DFT results

Task: estimate the r²SCAN result for Sr2Pd3InAs4 [P-4m2].
Answer: energy above the convex hull 74 meV atom⁻¹, cohesive energy 3.74 eV/atom, N(E_F) 0.44 per eV per atom, Sommerfeld constant without mass enhancement 10.3 mJ/(mol K²) and mass density 7.13 g/cc

Task: estimate the r²SCAN result for Mg2Ir5GaSi2 [P4/mbm].
Answer: energy above the convex hull 38 meV atom⁻¹, cohesive energy 5.72 eV/atom, N(E_F) 0.30 per eV per atom, Sommerfeld constant without mass enhancement 7.0 mJ/(mol K²), mass density 12.78 g/cc and DFT+SOC formation energy -0.567 eV/atom

Task: estimate the r²SCAN result for RhIrPt2 [I-4m2].
Answer: energy above the convex hull 42 meV atom⁻¹, cohesive energy 5.96 eV/atom, N(E_F) 1.24 per eV per atom, Sommerfeld constant without mass enhancement 11.72 mJ/(mol K²), mass density 19.49 g/cc and DFT+SOC formation energy 0.010 eV/atom

Task: estimate the r²SCAN result for BiZrO4 [Cmmm].
Answer: energy above the convex hull 118 meV atom⁻¹, cohesive energy 5.53 eV/atom, N(E_F) 0.24 per eV per atom, Sommerfeld constant without mass enhancement 3.36 mJ/(mol K²), mass density 7.16 g/cc and DFT+SOC formation energy -2.218 eV/atom

Task: estimate the r²SCAN result for SmTiGe [I4/mmm].
Answer: energy above the convex hull 0.0 meV atom⁻¹, N(E_F) 0.41 per eV per atom, Sommerfeld constant without mass enhancement 2.88 mJ/(mol K²), mass density 6.80 g/cc and total magnetic moment without the 4f contribution 1.96 μB per formula unit

Task: estimate the r²SCAN result for Sc3MoC4 [Immm].
Answer: energy above the convex hull 80 meV atom⁻¹, cohesive energy 6.51 eV/atom, N(E_F) 0.33 per eV per atom, Sommerfeld constant without mass enhancement 6.24 mJ/(mol K²) and mass density 4.85 g/cc

Q: What does r²SCAN give for MoPd4Pt3 [Pmmn]?
A: The energy above the convex hull is 6 meV atom⁻¹, the cohesive energy is 5.05 eV/atom, the N(E_F) is 0.88 per eV per atom, the Sommerfeld constant without mass enhancement is 16.48 mJ/(mol K²), the mass density is 15.29 g/cc and the DFT+SOC formation energy is -0.164 eV/atom.

Q: What does r²SCAN give for CaMg6In4 [P-6m2]?
A: The energy above the convex hull is 54 meV atom⁻¹, the cohesive energy is 2.18 eV/atom, the N(E_F) is 0.31 per eV per atom, the Sommerfeld constant without mass enhancement is 8.1 mJ/(mol K²) and the mass density is 3.91 g/cc.

Q: What does r²SCAN give for Hf8In2C3N3 [P-3m1]?
A: The energy above the convex hull is 44 meV atom⁻¹, the cohesive energy is 7.04 eV/atom, the N(E_F) is 0.22 per eV per atom, the Sommerfeld constant without mass enhancement is 8.3 mJ/(mol K²), the mass density is 12.35 g/cc and the DFT+SOC formation energy is -1.238 eV/atom.

Q: What does r²SCAN give for SrIn(BO3)2 [R-3]?
A: The energy above the convex hull is 105 meV atom⁻¹, the cohesive energy is 5.77 eV/atom, the N(E_F) is 0.30 per eV per atom, the Sommerfeld constant without mass enhancement is 7.1 mJ/(mol K²) and the mass density is 4.24 g/cc.

Q: What does r²SCAN give for Y3Pd12In [P4/mmm]?
A: The energy above the convex hull is 8 meV atom⁻¹, the cohesive energy is 4.78 eV/atom, the N(E_F) is 0.48 per eV per atom, the Sommerfeld constant without mass enhancement is 18.1 mJ/(mol K²) and the mass density is 10.19 g/cc.

Q: What does r²SCAN give for BaNiSn2 [R-3m]?
A: The energy above the convex hull is 53 meV atom⁻¹, the cohesive energy is 3.80 eV/atom, the N(E_F) is 0.41 per eV per atom, the Sommerfeld constant without mass enhancement is 3.84 mJ/(mol K²), the mass density is 6.63 g/cc and the DFT+SOC formation energy is -0.492 eV/atom.

Q: What does r²SCAN give for Heusler ScCu2Ga?
A: The energy above the convex hull is 21 meV atom⁻¹, the cohesive energy is 4.06 eV/atom, the N(E_F) is 0.32 per eV per atom, the Sommerfeld constant without mass enhancement is 3.04 mJ/(mol K²) and the mass density is 6.97 g/cc.

Q: What does r2SCAN+rVV10 give for Ni2CrTe3 [P2_1/m]?
A: The energy above the convex hull is 54 meV atom⁻¹, the cohesive energy is 3.75 eV/atom, the N(E_F) is 0.42 per eV per atom, the Sommerfeld constant without mass enhancement is 5.88 mJ/(mol K²), the mass density is 6.93 g/cc and the DFT+SOC formation energy is -0.234 eV/atom.

Task: estimate the r²SCAN result for TiMo2AlC2 [P63/mmc].
Answer: energy above the convex hull 5 meV atom⁻¹, cohesive energy 6.31 eV/atom, N(E_F) 0.48 per eV per atom, Sommerfeld constant without mass enhancement 6.78 mJ/(mol K²) and mass density 6.67 g/cc

Q: What does r²SCAN give for YAu3Si2 [C2/m]?
A: The energy above the convex hull is 27 meV atom⁻¹, the cohesive energy is 4.46 eV/atom, the N(E_F) is 0.32 per eV per atom, the Sommerfeld constant without mass enhancement is 4.56 mJ/(mol K²), the mass density is 10.79 g/cc and the DFT+SOC formation energy is -0.525 eV/atom.

Q: What does r²SCAN give for YZn [Cmcm]?
A: The energy above the convex hull is 31 meV atom⁻¹, the cohesive energy is 3.15 eV/atom, the N(E_F) is 0.87 per eV per atom, the Sommerfeld constant without mass enhancement is 4.08 mJ/(mol K²) and the mass density is 5.46 g/cc.

Task: estimate the r²SCAN result for Sc2TiPt2In3 [Amm2].
Answer: energy above the convex hull 7 meV atom⁻¹, cohesive energy 4.76 eV/atom, N(E_F) 0.43 per eV per atom, Sommerfeld constant without mass enhancement 8.16 mJ/(mol K²), mass density 9.29 g/cc and DFT+SOC formation energy -0.840 eV/atom

Task: estimate the r²SCAN result for CeIr2Sn2 [P4/nmm].
Answer: energy above the convex hull 29 meV atom⁻¹, cohesive energy 5.58 eV/atom, N(E_F) 0.53 per eV per atom, Sommerfeld constant without mass enhancement 6.20 mJ/(mol K²), mass density 11.71 g/cc and DFT+SOC formation energy -0.618 eV/atom

Q: What does r²SCAN give for Ti2V2GeSi [P4mm]?
A: The energy above the convex hull is 0.0 meV atom⁻¹, the cohesive energy is 5.22 eV/atom, the N(E_F) is 0.55 per eV per atom, the Sommerfeld constant without mass enhancement is 7.80 mJ/(mol K²) and the mass density is 5.63 g/cc.

Task: estimate the r²SCAN result for LaFeSi [P4/nmm].
Answer: energy above the convex hull 62 meV atom⁻¹, cohesive energy 4.90 eV/atom, N(E_F) 0.74 per eV per atom, Sommerfeld constant without mass enhancement 5.22 mJ/(mol K²) and mass density 5.97 g/cc

Task: estimate the r²SCAN result for Au3Sn2Ge2 [C2/m].
Answer: energy above the convex hull 111 meV atom⁻¹, cohesive energy 3.47 eV/atom, N(E_F) 0.32 per eV per atom, Sommerfeld constant without mass enhancement 5.25 mJ/(mol K²), mass density 10.57 g/cc and DFT+SOC formation energy 0.033 eV/atom

Q: What does r²SCAN give for YbNi [Pnma]?
A: The energy above the convex hull is 4 meV atom⁻¹, the cohesive energy is 3.60 eV/atom, the N(E_F) is 2.07 per eV per atom, the Sommerfeld constant without mass enhancement is 9.76 mJ/(mol K²), the mass density is 9.78 g/cc and the DFT+SOC formation energy is -0.300 eV/atom.
In the lab, it shows a formation enthalpy of -56 kJ/mol (direct reaction calorimetry).

Task: estimate the r²SCAN result for Nb3MoIr4 [Pmmm].
Answer: energy above the convex hull 5 meV atom⁻¹, cohesive energy 7.21 eV/atom, N(E_F) 0.71 per eV per atom, Sommerfeld constant without mass enhancement 13.44 mJ/(mol K²), mass density 15.23 g/cc and DFT+SOC formation energy -0.533 eV/atom